Simulation summary

formula  symmetry  system  method  remark  result  measured
La2Ni4In5  Fmmm  -  DFT-r2SCAN  -  energy above the hull (EAH) 131 meV/atom; E_coh 3.81 eV per atom; electronic DOS g(E_F) 0.66 per eV per atom; Sommerfeld constant without mass enhancement 17.1 mJ/(mol K²); ρ 7.74 g cm⁻³  -
PdSe  P42/m  -  DFT-r2SCAN  -  isochoric molar heat capacity at 50 K 14.8 J/(mol K); isochoric molar heat capacity at 100 K 31.8 J/(mol K); isochoric molar heat capacity at 200 K 43.8 J/(mol K); isochoric molar heat capacity at 298 K 47.0 J/(mol K); isochoric molar heat capacity at 600 K 49.2 J/(mol K); isochoric molar heat capacity at 1000 K 49.6 J/(mol K)  -
monoclinic Y₆Ge₂PTe₃  C2/m, #12  -  r2SCAN+rVV10  -  energy above the hull (EAH) 1 meV/atom; E_coh 5.34 eV per atom; electronic DOS g(E_F) 0.20 per eV per atom; Sommerfeld constant without mass enhancement 5.6 mJ/(mol K²); ρ 5.64 g cm⁻³; formation enthalpy with spin-orbit coupling -1.567 eV per atom  -
rhombohedral Co₂AgCu  R3m, #160  (112̄0)-oriented surface, 3.9 Å film  PBEsol+DMFT  -  Sommerfeld constant 145.12 mJ/(mol K²)  -
tetragonal Ti₄MnBi₂  I4/mcm, #140  double counting: fixed, bands: r2scan, kelvin: 600  r2SCAN+DMFT at 600 K with a fixed double counting, paramagnetic  -  E_g (DMFT, paramagnetic) 0.0 eV; DMFT mass enhancement 1.33; DMFT electronic specific heat coefficient per formula unit 27.3 mJ/(mol K²)  Ti4MnBi2 (I4/mcm): band gap 0 eV (a metal, no gap), Sommerfeld coefficient 56.98 mJ/(mol K²) (above the magnetic order at 1.9 K, from 10 to 18 K, from the heat capacity, on a single crystal)
rhombohedral VB₂  R3̄m, #166  +1.6% uniaxial strain along [0001]  PBEsol+DMFT  -  Sommerfeld constant 1.431 mJ/(mol K²)  unstrained VB2 (P6/mmm): Sommerfeld coefficient 4.83 mJ/(mol K²)
tetragonal La₂Pt₂O₅  P4₂/m, #84  -  DFT-r2SCAN  -  isochoric molar heat capacity at 50 K 40.5 J/(mol K); isochoric molar heat capacity at 100 K 87.3 J/(mol K); isochoric molar heat capacity at 200 K 150.3 J/(mol K); isochoric molar heat capacity at 298 K 181.8 J/(mol K); isochoric molar heat capacity at 600 K 212.4 J/(mol K); isochoric molar heat capacity at 1000 K 219.6 J/(mol K)  -
La3Ir2Ga3  C2/m  -  DFT-r2SCAN  -  energy above the hull (EAH) 73 meV/atom; E_coh 5.09 eV per atom; electronic DOS g(E_F) 0.41 per eV per atom; Sommerfeld constant without mass enhancement 7.76 mJ/(mol K²); ρ 8.74 g cm⁻³; formation enthalpy with spin-orbit coupling -0.757 eV per atom  -
hexagonal Zr₃Pd₂PtAl₃  P6̄2m, #189  -  DFT-r2SCAN  -  energy above the hull (EAH) 15 meV/atom; E_coh 5.54 eV per atom; electronic DOS g(E_F) 0.30 per eV per atom; Sommerfeld constant without mass enhancement 6.39 mJ/(mol K²); ρ 7.93 g cm⁻³; formation enthalpy with spin-orbit coupling -0.899 eV per atom  -
Rh3SnB  I4/mcm  -  DFT-r2SCAN  -  energy above the hull (EAH) 0.0 meV/atom; E_coh 5.60 eV per atom; electronic DOS g(E_F) 0.27 per eV per atom; Sommerfeld constant without mass enhancement 3.20 mJ/(mol K²); ρ 10.45 g cm⁻³; formation enthalpy with spin-orbit coupling -0.444 eV per atom  -
orthorhombic MoNi₂Rh  Pmmn, #59  -  DFT-r2SCAN  -  energy above the hull (EAH) 30 meV/atom; E_coh 5.20 eV per atom; electronic DOS g(E_F) 0.91 per eV per atom; Sommerfeld constant without mass enhancement 8.52 mJ/(mol K²); ρ 10.56 g cm⁻³  -
hexagonal WSi2  P6222  -  DFT-r2SCAN  -  V(300 K) 13.45 A^3/atom; theoretical density at a temperature of 300 K 9.88 g cm⁻³; static-lattice bulk modulus 237 GPa; bulk modulus at 0 K 233 GPa; bulk modulus at 300 K 230 GPa; C_p(300 K) 64.8 J/(mol K)  density 10.12 g/cm³ (CrSi2 type (C40), X-ray density); WSi2 (I4/mmm): volume 13.48 Å³/atom (diffraction); WSi2 (I4/mmm): bulk modulus 222 GPa, heat capacity 64.27 J/(mol K) (298.15 K)
rhombohedral PtAg₆Au₁₂  R3̄, #148  -  DFT-r2SCAN  -  energy above the hull (EAH) 22 meV/atom; E_coh 3.41 eV per atom; electronic DOS g(E_F) 0.29 per eV per atom; Sommerfeld constant without mass enhancement 13.1 mJ/(mol K²); ρ 16.2 g cm⁻³; formation enthalpy with spin-orbit coupling -0.039 eV per atom  -
monoclinic CuAuZn₄  C2/m, #12  -  DFT-r2SCAN  -  energy above the hull (EAH) 52 meV/atom; E_coh 2.31 eV per atom; electronic DOS g(E_F) 0.21 per eV per atom; Sommerfeld constant without mass enhancement 3.00 mJ/(mol K²); ρ 10.29 g cm⁻³; formation enthalpy with spin-orbit coupling -0.118 eV per atom  -
monoclinic Ba₃Mg₂Zn₄  C2/m, #12  -  DFT-r2SCAN  -  energy above the hull (EAH) 57 meV/atom; E_coh 1.84 eV per atom; electronic DOS g(E_F) 0.68 per eV per atom; Sommerfeld constant without mass enhancement 14.31 mJ/(mol K²); ρ 4.36 g cm⁻³  -
tetragonal Ba₂HfZrPd₄  P4/mmm, #123  -  a learned potential, harmonic, at constant volume, without any electrons' part, on a structure that the potential relaxed and DFT didn't  -  MLIP harmonic C_V(298 K) 195.2 J/(mol K)  -
BaAuZn  C2/m  -  DFT-r2SCAN  -  energy above the hull (EAH) 43 meV/atom; E_coh 2.86 eV per atom; electronic DOS g(E_F) 0.58 per eV per atom; Sommerfeld constant without mass enhancement 4.14 mJ/(mol K²); ρ 8.07 g cm⁻³; formation enthalpy with spin-orbit coupling -0.555 eV per atom  -
tetragonal Sr₂MgCu₃Ge₄  P4̄m2, #115  -  DFT-r2SCAN  -  energy above the hull (EAH) 60 meV/atom; E_coh 3.63 eV per atom; electronic DOS g(E_F) 0.39 per eV per atom; Sommerfeld constant without mass enhancement 9.2 mJ/(mol K²); ρ 5.80 g cm⁻³  -
rhombohedral TaV₃Ru₄  R3̄m, #166  -  DFT-r2SCAN  -  energy above the hull (EAH) 57 meV/atom; E_coh 6.21 eV per atom; electronic DOS g(E_F) 0.80 per eV per atom; Sommerfeld constant without mass enhancement 15.12 mJ/(mol K²); ρ 10.84 g cm⁻³; formation enthalpy with spin-orbit coupling -0.320 eV per atom  -
GaAl2N3  Immm  -  DFT-r2SCAN  -  lowest optical-branch frequency at the BZ center (negative for an imaginary mode) 204.2 cm-1; mean coefficient of linear thermal expansion at T = 300 K 7.585 ×10⁻⁶ K⁻¹; thermodynamic Grüneisen parameter γ_th at 300 K 1.848; constant-pressure heat capacity at 300 K 104.16 J/(mol K); entropy at 298.15 K 77.10 J/(mol K)  -
tetragonal NdTiGe  P4/nmm, #129  -  PBEsol+DMFT  -  Sommerfeld constant 13.398 mJ/(mol K²)  -
amorphous As₀.₂₉Sb₀.₃₅S₀.₃₆  -  -  r2SCAN+rVV10  a learned potential made the glass  phonon entropy S_ph (T = 300 K) 4.64 k_B per atom; E_ZPE 29.3 meV/atom  -
cubic CrTeS  F4̄3m, #216  -  DFT-r2SCAN  -  energy above the hull (EAH) 125 meV/atom; E_coh 3.49 eV per atom; electronic DOS g(E_F) 0.53 per eV per atom; Sommerfeld constant without mass enhancement 3.75 mJ/(mol K²); ρ 5.18 g cm⁻³; formation enthalpy with spin-orbit coupling -0.587 eV per atom  -
hexagonal VSi₂  -  -  PBEsol+DMFT  -  Sommerfeld constant 6.906 mJ/(mol K²)  Sommerfeld coefficient 6.06 mJ/(mol K²) (low-temperature specific heat)
Na2HgIn3  Pmm2  -  DFT-r2SCAN  -  energy above the hull (EAH) 11 meV/atom; E_coh 1.87 eV per atom; electronic DOS g(E_F) 0.32 per eV per atom; Sommerfeld constant without mass enhancement 4.56 mJ/(mol K²); ρ 6.43 g cm⁻³; formation enthalpy with spin-orbit coupling -0.255 eV per atom  -
Hf4Fe4Ir2Rh2AlIn3  Fmm2  -  PBEsol+DMFT  -  Sommerfeld constant 9.78 mJ/(mol K²)  -
amorphous Al₀.₅Ta₀.₅O₂  -  -  r2SCAN+rVV10  a learned potential made the glass  phonon entropy S_ph (T = 300 K) 2.08 k_B per atom; E_ZPE 80.4 meV/atom  -
monoclinic AgIn₆Ga₃  P2₁/c, #14  -  DFT-r2SCAN  -  E_coh 2.55 eV per atom; electronic DOS g(E_F) 0.39 per eV per atom; Sommerfeld constant without mass enhancement 9.1 mJ/(mol K²); ρ 7.13 g cm⁻³  -
rhombohedral MgCo₂BiO₆  R3, #146  at 16 GPa  PBEsol+DMFT  -  Sommerfeld constant 11.52 mJ/(mol K²)  -
orthorhombic FeZrF₇  Immm, #71  -  PET-OMat, harmonic, at constant volume, on a structure that the potential relaxed and DFT didn't  -  MLIP harmonic C_V(298 K) 188.1 J/(mol K)  -
tetragonal YMg₂Si₂  I4/mmm, #139  -  DFT-r2SCAN  -  energy above the hull (EAH) 93 meV/atom; E_coh 3.77 eV per atom; electronic DOS g(E_F) 0.39 per eV per atom; Sommerfeld constant without mass enhancement 4.55 mJ/(mol K²); ρ 3.20 g cm⁻³  -
tetragonal NiCuTe  P4/nmm, #129  -  PBEsol+DMFT  -  Sommerfeld constant 4.068 mJ/(mol K²)  -